Simulation summary

NaAgBr2 (P4/mmm, no. 123) by DFT-HSE06 → calculated smallest valence-to-conduction band separation at the same k-point 3.87 eV
SiH3Br (Cmc21) by DFT-HSE06 → calculated smallest valence-to-conduction band separation at the same k-point 5.95 eV
α-SnO (P4/nmm, no. 129) by DFT-HSE06 → calculated smallest valence-to-conduction band separation at the same k-point 2.68 eV, bandgap calculated with spin–orbit coupling (SOC) 0.74 eV, theoretical density 6.17 g/cm3, signed distance to the hull of all other phases (positive above) 53 meV/atom [experiment: smallest direct gap 2.27 eV, band gap 0.7 eV (indirect, optical absorption), density 6.25 g/cm³ (tetragonal, PbO (red) type)]
RbTlF4 (P2_1/c, no. 14) by DFT-HSE06 → calculated smallest valence-to-conduction band separation at the same k-point 4.76 eV
KLaF4 (I4_1/amd, no. 141) by DFT-HSE06 → calculated smallest valence-to-conduction band separation at the same k-point 9.25 eV
MgGa2O4 (R-3m, no. 166) by DFT-HSE06 → calculated smallest valence-to-conduction band separation at the same k-point 2.97 eV, theoretical density 4.71 g/cm3 [experiment: MgGa2O4 (spinel, Fd-3m): density 5.317 g/cm³ (single crystal, X-ray density)]
KTlNb2O6 (R3m, no. 160) by DFT-HSE06 → calculated smallest valence-to-conduction band separation at the same k-point 2.44 eV, bandgap calculated with spin–orbit coupling (SOC) 2.26 eV
KBaCo2O4 (I-4, no. 82) by r2SCAN+U → calculated smallest valence-to-conduction band separation at the same k-point 0.91 eV
NaSnF3 (R-3, no. 148) by DFT-HSE06 → calculated smallest valence-to-conduction band separation at the same k-point 5.01 eV
Cu3CdSeI3 (P-3m1) by DFT-HSE06 → calculated smallest valence-to-conduction band separation at the same k-point 2.08 eV
TiF2 (Fm-3m) by DFT-PBE → calculated smallest valence-to-conduction band separation at the same k-point 1.16 eV
Zn4TeS3 (I-42m, no. 121) by HSEsol → calculated smallest valence-to-conduction band separation at the same k-point 2.63 eV, bandgap calculated with spin–orbit coupling (SOC) 2.49 eV, theoretical density 4.74 g/cm3, signed distance to the hull of all other phases (positive above) 40 meV/atom
Li2ZnSnTe4 (I-4, no. 82) by DFT-HSE06 → calculated smallest valence-to-conduction band separation at the same k-point 1.99 eV
CuGaCl4 (P-42c, no. 112) by DFT-HSE06 → calculated smallest valence-to-conduction band separation at the same k-point 3.69 eV
TeO2 (Fdd2, no. 43) by DFT-HSE06 → calculated smallest valence-to-conduction band separation at the same k-point 5.25 eV, bandgap calculated with spin–orbit coupling (SOC) 4.46 eV, theoretical density 5.39 g/cm3, signed distance to the hull of all other phases (positive above) 28 meV/atom [experiment: TeO2 (alpha-TeO2 (paratellurite), P41212): smallest direct gap 3.79 eV (powder, diffuse reflectance spectroscopy); TeO2 (amorphous): optical gap 3.79 eV (bulk glass); TeO2 (paratellurite, P41212): density 5.9 g/cm³ (single crystal, 293 K)]
Ba2Fe6O11 (C2/m, no. 12) by r2SCAN+U → calculated smallest valence-to-conduction band separation at the same k-point 2.40 eV